Simulation summary

| crystal | space group | system | method | remark | result | expt. |
|---|---|---|---|---|---|---|
| MgPt7Sb2P2 | No. 139 | - | r²SCAN | - | number of electrons in occupied 3p states per P atom 3.5; centre of gravity of the occupied P 3p states with respect to the Fermi energy -4.85 eV | - |
| Li8N2Se | No. 109 | conduction electrons | HSE06+SOC | - | thermoelectric power (TEP) at 300 K with doping of 1e+18 per cubic centimetre -355 uV/K; thermoelectric power (TEP) at 300 K with doping of 1e+19 per cubic centimetre -170 uV/K; thermoelectric power (TEP) at 300 K with doping of 1e+20 per cubic centimetre -49 uV/K | - |
| BaTcBr6 | No. 12 | - | r2SCAN+rVV10 shifted to the HSE06 gap | - | computed absorption onset relative to the band gap 0.28 eV; photon energy hν at the 10 per micron onset of direct absorption 2.77 eV; direct optical absorption coefficient α at λ = 589 nm 0.00 per μm; ideal solar cell efficiency for a 0.5 μm thick absorber with direct absorption only 10.9 % | - |
| Y2NbMnSi2 | No. 115 | - | r2SCAN+SOC | - | magnetic anisotropy constant K 0.20 MJ/m³; magnetic anisotropy energy (MAE) 0.15 meV per magnetic atom; magnetocrystalline anisotropy field μ₀H_A 1.6 T; magnetic hardness parameter κ 1.55; theoretical maximum energy product 21 kJ/m³; spin contribution to the magnetization 0.32 T | - |
| Y2Ag2Se3S | No. 8 | - | r²SCAN | signs depend on the cell's orientation | NLO coefficient d33 10.4 pm/V; NLO coefficient d11 -9.38 pm/V; NLO coefficient d13 4.77 pm/V; NLO coefficient d31 3.86 pm/V; NLO coefficient d12 -3.06 pm/V; NLO coefficient d32 -1.79 pm/V | - |
| SbS | P-3m1 | holes | HSE06+SOC | - | thermoelectric power (TEP) at 600 K with doping of 1e+18 per cubic centimetre -32 uV/K; thermoelectric power (TEP) at 600 K with doping of 1e+19 per cubic centimetre -23 uV/K; thermoelectric power (TEP) at 600 K with doping of 1e+20 per cubic centimetre 62 uV/K; thermoelectric power (TEP) at 600 K with doping of 1e+21 per cubic centimetre 25 uV/K | - |
| V2CoPtH | No. 123 | - | r²SCAN | - | μ_0M_s 0.009 T; spin polarization of the density of states at the Fermi level -3 % | - |
| Hf2ZrPbB5 | Cmmm | - | r²SCAN | - | mean atomic volume 13 Å³/atom | - |
| LaAg5F8 | No. 119 | - | r²SCAN | - | basal-plane hole effective mass 5.0 m_0 | - |
| Li2MnNpCl8 | No. 10 | - | r2SCAN+U | - | closest Li–Cl contact distance 2.43 Å; closest Mn–Cl contact distance 2.46 Å; closest Np–Cl contact distance 2.59 Å | - |
| LaNi2Ge2 | No. 139 | - | HSE12 | without LO-TO splitting | highest-frequency Γ mode without LO–TO splitting 235 cm-1 | - |
| Gd2UO6 | No. 71 | - | r²SCAN | - | electron band mass 4.00 m_0 | - |
| SrTeSe2 | Pm | electrons | HSE06+SOC | - | peak relaxation-time-normalized power factor at 300 K with S at least 100 μV K⁻¹ in absolute value 3.8 ×10¹⁰ W/(m K² s); peak relaxation-time-normalized power factor at 600 K with S at least 100 μV K⁻¹ in absolute value 14 ×10¹⁰ W/(m K² s); peak relaxation-time-normalized power factor at 900 K with S at least 100 μV K⁻¹ in absolute value 31 ×10¹⁰ W/(m K² s) | - |
| Hf2Ni2AlAs | No. 122 | - | r²SCAN | - | net magnetization 0.0 Bohr magnetons per atom | - |
| Pb3Zr2TiO9 | No. 156 | - | r²SCAN | without LO-TO splitting | highest-frequency Γ mode without LO–TO splitting 793 cm-1 | - |
| Hf3GeCN | No. 164 | - | r²SCAN | - | N-site Vzz -0.41 ×10²¹ V/m²; EFG asymmetry parameter η at the N site 0.00; N NQCC (absolute value) 0.203 MHz; highest zero-field quadrupole resonance frequency of the N nuclei 0.152 MHz | - |
| Ba3Sc2O5I2 | I4/mmm | - | HSE06+D3 | - | net magnetization 0.0 Bohr magnetons per atom | - |
| half-Heusler NbFeSb (110) grown on monoclinic Pb2O3 (10-1) | - | - | r2SCAN+rVV10 | - | interfacial work of separation 3.54 J/m^2; shortest film–substrate distance 1.85 Å; interfacial dipole -0.78 eV | - |
| ZnCdSe (Zn content 81.25%)/In0.3125Ga0.6875As0.625P0.375, strained to Ge (110) | - | - | HSE06+SOC | - | band offset VBM(Zn0.8125Cd0.1875Se) − VBM(In0.3125Ga0.6875As0.625P0.375) -0.774 eV; computed energy gap of Zn0.8125Cd0.1875Se 2.072 eV; computed energy gap of In0.3125Ga0.6875As0.625P0.375 1.341 eV | - |
| uranyl iodate | No. 14 | - | r²SCAN | - | single-crystal elastic constant C46 -10.7 GPa | - |
| EuYb2SbI3 | No. 123 | - | r2SCAN+rVV10 | - | μ_0M_s 0.32 T; spin polarization of the density of states at the Fermi level 61 % | - |
| Ag2MoI4O14 | C2/c | - | HSE06 | - | mean atomic volume 15 Å³/atom | volume = 14.80 Å³/atom (293 K, diffraction) |
| CaNbAl11 | No. 12 | - | r²SCAN | - | calcium 3d density of states at the Fermi energy per eV per calcium atom 0.24; niobium 4d density of states at the Fermi energy per eV per niobium atom 0.84; aluminum 3p density of states at the Fermi energy per eV per aluminum atom 0.18 | - |
| Cs3Np2OCl10 | I4/mmm | - | HSE06 | - | computed minimum direct energy gap 1.13 eV | - |
| Li4TeO5 | No. 2 | (-121) surface, top layer 0.5 O (out of Li4TeO5), then Li4TeO4.5 (out of Li4TeO5) and Li4TeO5, from the bulk band edges | HSE06 | - | surface ionization energy 8.5 eV | - |
| wurtzite-stannite copper cadmium germanium sulfide | No. 31 | N_S defect, 2a position with (x, y, z) = (0, 0.7, 0.35) | r2SCAN with HSE06 band edges | further charges may be stable | free-to-bound emission linewidth at 300 K (electron capture in charge state 0) 0.22 eV | - |
| Cu2PdF6 | No. 15 | - | r2SCAN shifted to the HSE06 gap | - | photon energy hν at the 1 per micron onset of direct absorption 2.97 eV; computed absorption onset relative to the band gap 0.03 eV; photon energy hν at the 10 per micron onset of direct absorption 3.04 eV; direct optical absorption coefficient α at λ = 589 nm 0.00 per μm; ideal solar cell efficiency for a 0.5 μm thick absorber with direct absorption only 5.0 % | - |
| MgNi2TeO6 | No. 14 | - | HSE06 | - | computed bandgap 4.0 eV | - |
| Sr2TiRuO6 | No. 123 | - | r²SCAN | - | single-crystal elastic constant C11 379 GPa; single-crystal elastic constant C12 98.9 GPa; single-crystal elastic constant C13 103 GPa; single-crystal elastic constant C33 360 GPa; single-crystal elastic constant C44 94.4 GPa; single-crystal elastic constant C66 99.4 GPa | - |
| MgPd14Sn | P4/mmm | (101) surface | RPBE | - | RPBE ΔE_ads(*H) -0.47 eV; RPBE ΔE_ads(*O) 1.06 eV; DFT-RPBE ΔΔE_ads(H − O) -1.53 eV | - |
| copper(III) oxide | No. 167 | (0001) surface, top layer Cu, then 3 O, from the bulk band edges | r²SCAN | - | surface ionization energy 6.7 eV | - |
| BaAg2Ga2 | No. 139 | - | r²SCAN | - | mean atoms-in-molecules (AIM) charge on Ba 1.28 e; mean atoms-in-molecules (AIM) charge on Ag -0.46 e; mean atoms-in-molecules (AIM) charge on Ga -0.17 e | - |